First-principles data

antimonselite (Sb2Se3) by BLYP (remark: it relaxed far from the starting structure) -> formation enthalpy -0.23 eV atom⁻¹ [experiment: formation enthalpy = -128.7 kJ/mol (298.15 K)]
AgCa [Cmcm] by r2SCAN -> formation enthalpy -0.31 eV atom⁻¹ [experiment: formation enthalpy = -56 kJ/mol (alpha-TlI type, solution calorimetry)]
Zr4SiC2 [Cmcm] by r2SCAN+rVV10 -> formation enthalpy -0.91 eV atom⁻¹
TiNbSi4 [C2/m] by r2SCAN -> formation enthalpy -0.36 eV atom⁻¹
AgPdZr [I4mm] by MACE-MPA-0 (machine-learned potential) -> formation enthalpy -0.47 eV atom⁻¹
TlCu3Co4O12 [Im-3] by r2SCAN+U -> formation enthalpy -0.88 eV atom⁻¹
CaIr3Si2 [P6/mmm] by r2SCAN -> formation enthalpy -0.85 eV atom⁻¹
Cs2HgSn3S8 [P212121] by r2SCAN+rVV10, corrected for spin-orbit coupling -> formation enthalpy -0.75 eV atom⁻¹
Ti11Au4N8 [R-3m] by r2SCAN -> formation enthalpy -1.49 eV atom⁻¹
ZrHf5O2 [C2] by r2SCAN -> formation enthalpy -1.52 eV atom⁻¹
Al2ZnCu3 [Imma] by PBEsol -> formation enthalpy -0.18 eV atom⁻¹
In3MgLa2 [Fmmm] by r2SCAN -> formation enthalpy -0.59 eV atom⁻¹
WCaF6 [Fm-3m] by r2SCAN -> formation enthalpy -3.05 eV atom⁻¹
Al9Cu2Co3 [P63/mmc] by r2SCAN -> formation enthalpy -0.31 eV atom⁻¹
Hg2KSeBr8 [P-1] by r2SCAN+rVV10 -> formation enthalpy -0.58 eV atom⁻¹
Al2Cu2Bi2S3Cl8 [P63/m] by r2SCAN+rVV10 -> formation enthalpy -1.20 eV atom⁻¹
In7Ag5Ba [Imm2] by r2SCAN -> formation enthalpy -0.21 eV atom⁻¹
Pt2Se3 [R-3m] by r2SCAN+rVV10 -> formation enthalpy -0.40 eV atom⁻¹
HgIn2S4 [Fd-3m] by rVV10 -> formation enthalpy -0.48 eV atom⁻¹
LiPt2Mn [Fm-3m] by r2SCAN (remark: not the ground state) -> formation enthalpy -0.62 eV atom⁻¹
ZnPd8As2 [Cm] by r2SCAN -> formation enthalpy -0.36 eV atom⁻¹
CdMgSi [Pm] by r2SCAN -> formation enthalpy -0.03 eV atom⁻¹
CaSb4Te7 [P-3m1] by optB86b-vdW -> formation enthalpy -0.36 eV atom⁻¹
Ir9Sc2Sr [R-3m] by r2SCAN -> formation enthalpy -0.45 eV atom⁻¹
Sc4GeCSb [Cmcm] by r2SCAN -> formation enthalpy -0.93 eV atom⁻¹
Sn2Pd [I41/acd] by BLYP -> formation enthalpy -0.22 eV atom⁻¹ [experiment: formation enthalpy = -150 kJ/mol, or -0.518 eV per atom (at 300 K, by direct drop calorimetry)]
Sc7Zr11HgB34Bi [P3m1] by r2SCAN -> formation enthalpy -0.96 eV atom⁻¹
GaAg2BTe3Se [P1] by r2SCAN -> formation enthalpy -0.15 eV atom⁻¹
CsC7Bi3 [Pc] by r2SCAN+rVV10 -> formation enthalpy -0.06 eV atom⁻¹
SnCrCs2Cl6 [I4/mmm] by r2SCAN+U+rVV10 -> formation enthalpy -1.71 eV atom⁻¹
In2TeO6 [Pnnm] by r2SCAN -> formation enthalpy -1.54 eV atom⁻¹
ZnZr3Hf2 [P4/mmm] by r2SCAN -> formation enthalpy -0.07 eV atom⁻¹